Calculated properties

Crystal & Symmetry & Case & Functional & Remark & Calculated E$_{g}$ [eV] & measured \\
\hline
Li$_{3}$Tb$_{2}$SbS$_{6}$ & C2/m & - & r²SCAN & 4f levels left out & 2.17 & - \\
RbMnSbSe$_{3}$ & Cmc2$_{1}$ & - & r2SCAN+rVV10 & - & 0.86 & - \\
Ge2STe & Amm2 & - & LAK & - & 0.17 & - \\
G-phase Zr$_{6}$Ni$_{16}$Si$_{7}$ & - & - & r²SCAN & - & 0.00 & - \\
Al2NP & R3m & - & vdW-DF2 & - & 0.00 & - \\
ZrCuGe & Pnma & (001) surface plane, 7.3 Å film & HISS & - & 0.00 & - \\
ReOs7 & P-6m2 & - & GGA-PBEsol & - & 0.00 & - \\
LaIrGa$_{2}$ & P2$_{1}$/m & - & r²SCAN & - & 0.00 & - \\
Ba$_{3}$Os$_{5}$O$_{15}$ & P4/mbm & - & r²SCAN & - & 0.00 & - \\
Ca$_{2}$PaPuO$_{8}$ & Cmmm & - & HSE & - & 2.48 & - \\
Y$_{2}$CTe & P6$_{3}$/mmc & - & HSE & - & 0.00 & - \\
C$_{5}$H$_{9}$Cl$_{2}$O$_{3}$V & C2/c & - & r2SCAN+rVV10 & - & 2.15 & - \\
ordered Sc$_{0.5}$In$_{0.5}$N & R-3m & at 3 GPa & HSE & - & 3.07 & - \\
MgZnO2 & Pm & - & HSE & - & 3.57 & MgZnO2 (alloy, P63mc): band gap = 4.5 eV (film) \\
TlCuCl2F & I4/mcm & - & HSE & - & 2.18 & - \\
CsPbI$_{3}$ & I4/mcm & - & HSE & - & 2.08 & - \\
Na$_{3}$PrTb$_{2}$Te$_{6}$ & C2/m & - & HSE & 4f levels left out & 1.73 & - \\
Ga$_{3}$AlPSb$_{3}$ & Cm & -2% biaxial strain in the (010) plane & r²SCAN & - & 0.22 & - \\
HoAlF$_{6}$ & Fm-3m & - & HSE & 4f levels left out & 9.54 & - \\
PtNi3 & R-3m & (10-10) surface, 4.5 Å film & BEEF-vdW & - & 0.00 & - \\
MgNbIrZn & F-43m & - & HSE & - & 0.41 & - \\
Au$_{3}$Rb$_{2}$KCs$_{3}$Br$_{3}$ & Cm, no. 8 & - & CAM-B3LYP & - & 5.86 & - \\
BaSr$_{2}$Ga$_{2}$Si$_{2}$ & Immm & - & HSE & - & 0.00 & - \\
BaPt$_{2}$P & I4$_{1}$/amd & +4.5% biaxial strain in the (110) plane, other dimensions held & r2SCAN+SOC & - & 0.00 & - \\